Computed values

According to MACE-MPA-0 (machine-learned potential), Zn3Mg2SSe4 (R3m, rhombohedral) has a V/N of 24 Å³ per atom.

According to r2SCAN+rVV10, Rb2AuBr3Cl (Amm2) has a V/N of 35 Å³ per atom.

According to r2SCAN meta-GGA, SnGa (P-6m2, hexagonal) has a V/N of 23 Å³ per atom.

At the r2SCAN meta-GGA level, Al9Fe3Ca2 (C2/c, monoclinic) shows a V/N of 17 Å³ per atom.

At the MS-PBEl level, InWO4 (Cmmm, orthorhombic) (+1% (001) biaxial strain) shows a V/N of 12 Å³ per atom.

According to r2SCAN+rVV10, CNS2F5 (P-1, triclinic) has a V/N of 14 Å³ per atom. Experimentally, CNS2F5 (P-1) has a volume of 15.72 Å³/atom (diffraction).

According to PET-OMat-S (machine-learned potential), hexagonal WSi2 (P6222) has a V/N of 14 Å³ per atom. When WSi2 (I4/mmm) is measured, the volume is 13.48 Å³/atom (diffraction).

At the PET-OMat-S (machine-learned potential) level, TiSc2Te4 (Cmmm, orthorhombic) shows a V/N of 28 Å³ per atom.

According to DFT (PBEsol), AlInCu2S2Se2 (P1, triclinic) (3 GPa) has a V/N of 20 Å³ per atom.

At the r2SCAN meta-GGA level, potassium dititanate (C2/m, monoclinic) shows a V/N of 16 Å³ per atom.

According to r2SCAN+rVV10, Ti2CoTe5 (P21/m, monoclinic) has a V/N of 26 Å³ per atom.

At the SOGGA level, β-lithium aluminide shows a V/N of 16 Å³ per atom.